Laboratory data

[lab-measured] Mn5SiC (Cmc21, Z = 8, diffraction): unit cell volume = 625.2 Å³, or 11.16 Å³ per atom
[lab-measured] Cu2MnSnSe4 (stannite, I-42m, 16 atoms per cell, 300 K): unit cell volume = 376.9 Å³, or 23.56 Å³ per atom
[lab-measured] Ti2Co (cubic, Fd-3m, Z = 32): unit cell volume = 1436 Å³, or 14.96 Å³ per atom
[lab-measured] Ce2Ni2Zn (Immm, Z = 2, single crystal, single-crystal diffraction): unit cell volume = 196.2 Å³, or 19.62 Å³ per atom
[lab-measured] KBrO3 (KBrO3 type, R3m, hexagonal axes, Z = 3): unit cell volume = 255.1 Å³, or 17.01 Å³ per atom
[lab-measured] MgFe2O4 (Fd-3m, 56 atoms per cell, diffraction): unit cell volume = 584.3 Å³, or 10.43 Å³ per atom
[lab-measured] YB4 (P4/mbm, 20 atoms per cell, diffraction): unit cell volume = 203.2 Å³, or 10.16 Å³ per atom
[lab-measured] C4H5O2 (P-1, 22 atoms per cell, 293 K, diffraction): unit cell volume = 205.2 Å³, or 9.33 Å³ per atom